First-principles data

We ran r2SCAN on monoclinic CuF2 [P21/c] and found that its highest magnetic moment on any atom is 0.74 μB, its saturation magnetic polarisation J_s is 0.00 T and its energy by which FM order is favored over the best competing order is -27 meV per magnetic atom. Experiment gives CuF2 (P21/c) an ordered moment of 0.75 μB (for Cu, at 1.9 K, by neutron diffraction, on a powder). When LaAgSb2 [P4/nmm] (at 8 GPa) is calculated with LDA, the volume is 23 Å^3/atom. We ran r2SCAN on Cs2Pt4Cd3 [Ibam, #72] and found that its crystallographic density D_x is 9.29 g/cm³, its ΔE vs. competing phases is 300 meV/atom, its cohesive energy (E_coh) is 3.06 eV per atom and its electronic density of states at the Fermi level N(E_F) is 0.25 per eV per atom. We ran GLLB-SC on Mg2PI [R-3m] and found that its CBM effective mass is 0.32 mₑ. We ran isotropic Eliashberg theory in PBEsol on La4Th [R-3m, #166] and found that its superconducting critical temperature T_c from the isotropic Eliashberg equations is 11.0 K. When AlGaB2N4 [Amm2, #38] (-2% uniaxial strain along [001]) is calculated with r2SCAN, the reciprocal of the direction-averaged inverse hole effective mass is 0.617 mₑ, the elastic strain energy is 4.462 meV/atom and the applied uniaxial stress (σ > 0 for tension) is -8.340 GPa. When Ru2RhPt [I4/mmm, #139] is calculated with SevenNet-l3i5 (machine-learned potential), the lowest zone-center optical phonon frequency (negative if imaginary) is 103.7 1/cm. When NiHfWO6 [P42nm, #102] is calculated with r2SCAN+U, the volume is 11 Å^3/atom. When NiAs-type AlP is calculated with r2SCAN, the crystallographic density D_x is 3.01 g/cm³, the ΔE vs. competing phases is 309 meV/atom, the cohesive energy (E_coh) is 3.93 eV per atom and the electronic density of states at the Fermi level N(E_F) is 0.10 per eV per atom. As measured, AlP (cubic, F-43m) has a density of 2.4 g/cm³ (300 K). As measured, AlP (zincblende, F-43m) has a cohesive energy of 198 kcal/mol. When Sr2BeO3 [C2/m, #12] is calculated with r2SCAN, the volume is 13 Å^3/atom. When AlOCl [Pmmn] is calculated with optB86b-vdW, the crystallographic density D_x is 2.90 g/cm³ and the ΔE vs. competing phases is 4 meV/atom. In the lab, AlOCl (Pmmn) shows a density of 2.6 g/cm³ (powder, X-ray density, X-ray diffraction). We ran VASP (PBEsol with hybrid band edges) on AlN–GaN alloy (2% GaN) doped with Mg to 10^15.5 cm⁻³, grown at 1275 °C, anion share 1 and a hydrogen partial pressure of 10^0 bar, with a post-growth anneal at 1000 °C (remark: hydrogen from H2 or its compound with the anion, whichever gives it the lower chemical potential) and found that its acceptor ionisation energy is 1.20 eV.